Calculations on Co2O(AsO4) (space group C2/c) with r2SCAN+U yield a calculated direct band gap of 1.47 eV.
With r2SCAN+U, we obtain for LiMn4O8 (space group #8) a calculated direct band gap of 0.80 eV.
With HSE06+D3, we obtain for In(NH3)2HF2 (space group #12) a calculated direct band gap of 6.14 eV, a calculated density of 2.84 g/cc and a formation energy with respect to competing phases of 76 meV per atom.
With r2SCAN+rVV10, we obtain for Ge2SiO4(BO3) (space group #3) a calculated direct band gap of 3.93 eV.
With DFT-HSE06, we obtain for CsCu3O2 (space group #164) a calculated direct band gap of 2.93 eV.
With HSE06+D3, we obtain for InSb2S4Cl (space group #12) a calculated direct band gap of 2.22 eV, a calculated density of 4.68 g/cc and a formation energy with respect to competing phases of -4 meV per atom. Experiment gives it a band gap of 1.8 eV (UV-vis diffuse reflectance).
With DFT-r2SCAN, we obtain for Ca3As4 (space group #14) a calculated direct band gap of 0.72 eV.
With HSEsol, we obtain for Rb2CuGaBr6 (space group #225) a calculated direct band gap of 0.31 eV, a calculated density of 4.69 g/cc and a formation energy with respect to competing phases of 105 meV per atom.
Calculations on Zr2O3S (space group P4/nmm) with DFT-PBE yield a calculated direct band gap of 1.85 eV.
With DFT-r2SCAN, we obtain for scheelite-type CaMoO4 (space group I41/a) a calculated direct band gap of 3.80 eV. Measurements on it find a band gap of 3.87 eV (powder, optical band gap).
With DFT-HSE06, we obtain for BaAgP (space group P-6m2) a calculated direct band gap of 1.36 eV, a calculated density of 5.83 g/cc and a formation energy with respect to competing phases of 22 meV per atom.
With r2SCANh, we obtain for LuCu2ScO4 (space group P-3m1) a calculated direct band gap of 3.53 eV and a calculated density of 6.29 g/cc.
Calculations on TlIn2GaTe4 (space group #23) with DFT-HSE06 yield a calculated direct band gap of 0.71 eV.
Calculations on alpha-silver difluoride (space group #61) with DFT-r2SCAN yield a calculated direct band gap of 0.89 eV. In experiments on it, the band gap is 2.2 eV (alpha-AgF2, ceramic, spectroscopic ellipsometry).
With DFT-HSE06, we obtain for NbSBr (space group #160) a calculated direct band gap of 1.19 eV.
Calculations on KF (space group Pm-3m) with DFT-HSE06 yield a calculated direct band gap of 9.14 eV. In the lab, KF (Fm-3m) shows a band gap of 10.9 eV.
Calculations on Ag2CdO4 (space group P2/c) with DFT-HSE06 yield a calculated direct band gap of 1.88 eV.
Calculations on MgCd(SeCN)4 (space group #2) with DFT-HSE06 yield a calculated direct band gap of 3.76 eV.
Calculations on In2Sn17 (space group #1) with DFT-HSE06 yield a calculated direct band gap of 1.06 eV.
With r2SCAN+U, we obtain for Cu3FeF6 (space group #162) a calculated direct band gap of 0.87 eV.
Calculations on CsBaZrF7 (space group Cmcm) with DFT-HSE06 yield a calculated direct band gap of 8.25 eV.
Calculations on MnTe (space group P4/nmm) with r2SCAN+rVV10 yield a calculated direct band gap of 1.76 eV. In the lab, MnTe (NiAs type, P63/mmc) shows a smallest direct gap of 1.3 eV (approximate).
With HSEsol, we obtain for CsNbI4Cl2 (space group #8) a calculated direct band gap of 1.48 eV, a calculated density of 3.82 g/cc and a formation energy with respect to competing phases of 31 meV per atom.
Calculations on Ca3C2H2(CN2) (space group Cm) with r2SCAN+rVV10 yield a calculated direct band gap of 3.36 eV.